Benchmark for UPtGe (Imm2)

Volume: lab: 19.36 Å³/atom (diffraction); 19.49 Å³/atom (diffraction) | calculated: PBEsol 18.73 Å³/atom; r2SCAN 20.05 Å³/atom; PET-OMat-S (machine-learned potential) 19.57 Å³/atom